Values from experiment

In the laboratory, HfB2 (AlB2 type, P6/mmm, 3 atoms per cell, polycrystal, X-ray diffraction) shows a volume of the unit cell of 30 Å³.

In the laboratory, Dy2CuGe4O12 (P-1, 19 atoms per cell, diffraction) shows a volume of the unit cell of 252 Å³.

In the laboratory, Sm2SiTeO4 (P21/c, Z = 4, diffraction) shows a volume of the unit cell of 532 Å³.

In the laboratory, VAu2 (Cmcm, Z = 4, diffraction) shows a volume of the unit cell of 191 Å³.

In the laboratory, NdCuO2 (R-3m, hexagonal axes, 12 atoms per cell, powder XRD) shows a volume of the unit cell of 204 Å³.

According to lab measurements, LiAlGe (cubic, F-43m, 12 atoms per cell, X-ray diffraction) has a volume of the unit cell of 214 Å³.

In the laboratory, Zr3P (Ti3P type, P42/n, Z = 8) shows a volume of the unit cell of 625 Å³.

In the laboratory, Al2O3 (α, corundum (ruby), R-3c, hexagonal axes, 30 atoms per cell, single crystal, ruby, about 0.05% Cr2O3) shows a volume of the unit cell of 255 Å³.

According to lab measurements, TaH6C2Br3O2 (P-1, 28 atoms per cell, 100 K, diffraction) has a volume of the unit cell of 403 Å³.

According to lab measurements, K2CsSb (DO3 type, cubic, Fm-3m, Z = 4) has a volume of the unit cell of 638 Å³.

In the laboratory, LiTaO3 (R3c, hexagonal axes, 30 atoms per cell, diffraction) shows a volume of the unit cell of 317 Å³.

In the laboratory, C9H8Cl2NO (P-1, Z = 2, 273 K, diffraction) shows a volume of the unit cell of 464 Å³.

In the laboratory, LaNi2P2 (I4/mmm, 10 atoms per cell, 295 K, X-ray diffraction) shows a volume of the unit cell of 154 Å³.

According to lab measurements, Ni2SbTe2 (P63/mmc, Z = 2, diffraction) has a volume of the unit cell of 208 Å³.

According to lab measurements, SmCoSe2ClO6 (P-1, Z = 4, diffraction) has a volume of the unit cell of 676 Å³.

In the laboratory, Cr5Al8 (D8_10 (Cr5Al8 type), R3m, hexagonal axes, 78 atoms per cell) shows a volume of the unit cell of 1100 Å³.

In the laboratory, C2H5O2N (P21, Z = 2, 294 K, diffraction) shows a volume of the unit cell of 158 Å³.